Calculated properties

Task: estimate the HSE06 hybrid DFT result for sodium chromium fluoride (Na2CrF4) in P21/c.
Answer: computed E_g (direct) 3.81 eV, ρ 3.17 g cm⁻³ and E_hull (compound itself excluded from the hull) 27 meV per atom

Task: estimate the GGA-PBEsol result for yttrium indium oxide (Y6In2O) in Fm-3m.
Answer: modulus of rigidity 39 GPa and Young's modulus 99 GPa

Task: estimate the r2SCAN meta-GGA result for the Ca-Pd-Al compound Ca3Pd4Al4 in I-43m.
Answer: spectral position of the reflectivity minimum 410 nm and reflectance at the dip 44 %

Task: estimate the DFT-LDA result for the Ta-Co compound TaCo in Cmcm.
Answer: density of electronic states g(E) within roughly 0.2 eV on either side of the Fermi level 0.536 states/eV per atom and average v_F 2.862 10⁵ m/s

Q: What does r2SCAN meta-GGA give for strontium hafnium oxide (SrHf2O5) in Amm2?
A: The E_hull (compound itself excluded from the hull) is 102 meV per atom.

Q: What does r2SCAN with HSE06 band edges give for a vacancy on the arsenic sublattice (V_As) in luzonite Cu3AsS4 (remark: further charges may be stable)?
A: The trap level E_t − E_v (-1/+1) is 0.55 eV and the trap depth E_c − E_t (-1/+1) is 0.18 eV.

Task: estimate the HSE06 hybrid DFT result for the Mg-Rh-Cu-Ga compound MgRhCuGa in F-43m.
Answer: lowest optical-branch frequency at the BZ center (negative for an imaginary mode) 120.8 1/cm

Q: What does HSE03 give for Cd3HgSeS3 in P1 (remark: doubtful: it includes the strain energy of another functional's geometry)?
A: The energy relative to the Amm2 ordering is 2.157 meV per atom.

Task: estimate the r2SCAN+rVV10 result for glassy Al-Si-O-N (cation ratio Al:Si = 55:45, N/(N+O) = 0.3) (remark: a learned potential made the glass).
Answer: amorphous limit of thermal conductivity (Cahill–Pohl) at 300 K 1.4 W m⁻¹ K⁻¹, Cahill–Pohl κ_min in the high-temperature limit 1.9 W m⁻¹ K⁻¹, longitudinal acoustic (LA) sound velocity v_LA 8.25 km/s and shear wave speed 4.66 km/s

Q: What does r2SCAN meta-GGA give for the Sc-Pt-Al compound Sc2Pt3Al9 in C2/c?
A: The mean atomic volume is 16.1 Å^3/atom.

Task: estimate the r2SCAN meta-GGA result for the Ca-La-Pd-Pt compound CaLaPdPt in Amm2.
Answer: magnitude of C_Q(La) 8.16 MHz, frequency of the uppermost La NQR line 1.65 MHz, principal component of the electric field gradient at the palladium site 8.13 ×10²¹ V/m², asymmetry parameter η of the Pd EFG tensor 0.58, magnitude of C_Q(Pd) 130 MHz and frequency of the uppermost Pd NQR line 36.8 MHz

Q: What does r2SCAN+U give for a disordered solid solution of Ni0.75Mn0.25O in Fm-3m?
A: The ρ is 6.40 g cm⁻³ and the relative volume of mixing ΔV_mix/V_Vegard is 0.0 %.

Task: estimate the r2SCAN meta-GGA result for calcium copper oxide (CaCuO2) in Cmmm.
Answer: modulus of rigidity 43.2 GPa, Young's modulus 116 GPa, Poisson's coefficient ν 0.35, ρ 4.80 g cm⁻³, bulk modulus B 120 GPa and universal anisotropy index (5G_V/G_R + K_V/K_R − 6) 16
Experiment gives CaCuO2 (P4/mmm) a bulk modulus of 96 GPa.

Task: estimate the r2SCAN+U+rVV10 result for LiNbO3-type MnSnO3.
Answer: incompressibility 185 GPa
Measurements on MnSnO3 (perovskite, Pnma) find a bulk modulus of 196 GPa (high-pressure phase, extrapolated to zero pressure, diamond-anvil powder XRD).

Task: estimate the r2SCAN meta-GGA result for yttrium scandium sulfide (Y3ScS6) in R-3.
Answer: energy above the hull (EAH) 19 meV per atom, cohesion energy 5.75 eV per atom and ρ 3.41 g cm⁻³

Q: What does SCAN give for Ba2YTaO6 in C2/m (on the lattice of Ba2LaTaO6)?
A: The computed lowest direct bandgap is 3.822 eV.
As measured, unstrained Ba2YTaO6 (Fm-3m) has a band gap of 4.6 eV (powder, diffuse reflectance).